- LiOsF₆ [R3̄]: DFT-HSE06 computed lowest direct bandgap 3.67 eV
- Li₂WSi₂O₇ [P1̄]: DFT-HSE06 computed lowest direct bandgap 2.00 eV
- Tl₂AgVCl₆ [C2/m]: DFT-HSE06 computed lowest direct bandgap 2.67 eV, computed Eg (with SOC) 2.61 eV
- BaMgTe2 [Pnma]: DFT-HSE06 computed lowest direct bandgap 1.95 eV, computed Eg (with SOC) 1.81 eV, computed lowest direct energy gap with spin–orbit effects 1.81 eV
- HoPSe₂S₂ [P1̄]: r2SCAN+rVV10 (remark: 4f levels left out) computed lowest direct bandgap 2.13 eV
- Rb₂Ca₂O₃ [P2₁/c]: DFT-r2SCAN computed lowest direct bandgap 3.08 eV
- BaTa(PO₄)₂ [C2/m]: DFT-HSE06 computed lowest direct bandgap 2.19 eV
- ximengite (BiPO₄): DFT-HSE06 computed lowest direct bandgap 5.94 eV, computed Eg (with SOC) 4.99 eV, crystal density 5.47 g/cm3, formation energy with respect to competing phases -88 meV/atom; vs measured: density 5.534 g/cm³ (ximengite, X-ray); BiPO4 (P21/c): optical gap 3.8 eV (from a Tauc plot for an indirect gap, at an unstated temperature, by diffuse reflectance, on a powder)
- CsK₂(O₂)₃ [P6/mmm]: DFT-r2SCAN computed lowest direct bandgap 0.25 eV
- Fe2MoO6 [P-421m]: r2SCAN+U computed lowest direct bandgap 1.90 eV
- LuAl(BO₃)₂ [R3̄]: DFT-HSE06 computed lowest direct bandgap 7.90 eV, computed Eg (with SOC) 7.73 eV
- Cu₂MgSiSe₃S [Cm]: DFT-HSE06 computed lowest direct bandgap 2.22 eV
- Zr₃SnO₈ [P1̄]: DFT-r2SCAN computed lowest direct bandgap 3.87 eV
- SrV(PO₄)₂ [C2/m]: r2SCAN+U computed lowest direct bandgap 1.57 eV
- spinel MnRh₂O₄: DFT-HSE06 computed lowest direct bandgap 2.76 eV, crystal density 6.79 g/cm3, formation energy with respect to competing phases -62 meV/atom
- Rb₃DyV₂O₈ [P3̄m1]: DFT-HSE06 (remark: 4f levels left out) computed lowest direct bandgap 5.11 eV